Computed values

Crystal	Space group	Case	Functional	Remark	Result
Nd5Bi3	P63/mcm	-	r2SCAN+rVV10	-	formation enthalpy -0.97 eV per atom
K2SrCr2O8	R-3m	-	r2SCAN meta-GGA	-	per-atom electron population of the occupied K(3p) states 6.0; DOS-weighted average of E − E<sub>VBM</sub> over occupied K 3p states -10.81 eV; per-atom electron population of the occupied Cr(3d) states 3.9; DOS-weighted average of E − E<sub>VBM</sub> over occupied Cr 3d states -3.44 eV; per-atom electron population of the occupied O(2p) states 4.8; DOS-weighted average of E − E<sub>VBM</sub> over occupied O 2p states -1.82 eV
AuMo<sub>4</sub>GeC<sub>2</sub>	P-6m2, #187	-	r2SCAN meta-GGA	-	bulk modulus 226 GPa
gallium bismuth arsenide Ga<sub>2</sub>BiAs	R3m, #160	-	r2SCAN+rVV10	-	cell volume per atom 26.9 Å³ per atom
Sc<sub>3</sub>Au<sub>2</sub>Zn<sub>4</sub> intermetallic	C2/m, #12	-	r2SCAN meta-GGA	-	N(E<sub>F</sub>) with SOC 0.48 per eV per atom
potassium ytterbium sulfide KYbS<sub>2</sub>	R-3m, #166	-	r2SCAN meta-GGA	-	per-atom electron population of the occupied K(3p) states 6.0; E<sub>F</sub>-referenced center of mass of the occupied K 3p partial DOS -13.10 eV; per-atom electron population of the occupied Yb(5d) states 1.9; per-atom electron population of the occupied Yb(4f) states 13.2; E<sub>F</sub>-referenced center of mass of the occupied Yb 4f partial DOS -1.75 eV; per-atom electron population of the occupied S(3p) states 4.9
zirconium vanadium boride ZrV<sub>2</sub>B<sub>4</sub>	Immm, #71	-	r2SCAN meta-GGA	-	average Bader charge of Zr 1.67 e; average Bader charge of V 1.11 e; average Bader charge of B -0.97 e
clinopyroxene MgGeO<sub>3</sub>	C2/c, #15	-	r2SCAN meta-GGA	-	Fröhlich α (electrons) 1.60; electron polaron stabilization energy 125 meV; effective mass of the electron polaron 0.51 m₀; Fröhlich coupling constant α for holes 4.19; hole polaron stabilization energy 345 meV; average LO phonon energy 77 meV
Ag2MgTiS4	I-4	at 300 K	r2SCAN meta-GGA	-	frequency at 50% cumulative lattice thermal conductivity for 100 nm grains 30 cm-1; frequency at 90% cumulative lattice thermal conductivity for 100 nm grains 127 cm-1
Ca<sub>2</sub>PtCu intermetallic	P2<sub>1</sub>/m, #11	-	r2SCAN meta-GGA	-	resistivity–mean free path product along the worst axis 38.0 ×10⁻¹⁶ Ω m²
sodium promethium bismuth telluride Na<sub>3</sub>PmBi<sub>2</sub>Te<sub>6</sub>	C2/m, #12	-	HSE06 hybrid DFT	4f levels left out	calculated energy band gap 2.24 eV
BeGeN<sub>2</sub>	Pna2<sub>1</sub>, #33	Be-on-Ge antisite (BeGe), at the chemical potentials of the host's decomposition phases	r2SCAN with HSE06 band edges	further charges may be stable	defect formation energy E^f for a mid-gap Fermi level 1.19 eV
BaSn2O3	C2/c	-	r2SCAN meta-GGA	-	shortest Sn–O distance 2.05 Å; shortest Ba–O distance 2.64 Å
EuRuOsP2	I-4m2	-	r2SCAN meta-GGA	-	total magnetic moment per atom 1.37 μ_B/atom
Ti<sub>12</sub>Co<sub>14</sub>Al<sub>33</sub> intermetallic	P4/mmm, #123	pH: 7	a Pourbaix diagram (r2SCAN, with tabulated energies of ions and oxides)	-	ΔG<sub>pbx</sub> (pH 7, 0 V) 2.94 eV per atom; fraction of atoms, not counting oxygen and hydrogen, that pass into solution or the gas phase at pH 7 and a potential of 0 V 14 %; volume of O-bearing solid corrosion products normalized to the volume of material consumed (pH 7, 0 V) 2.6
Dy<sub>4</sub>B<sub>6</sub>O<sub>15</sub>	C2/c, #15	at T = 600 K	r2SCAN meta-GGA	-	frequency at 50% cumulative lattice thermal conductivity for 100 nm grains 70 cm-1; frequency at 90% cumulative lattice thermal conductivity for 100 nm grains 643 cm-1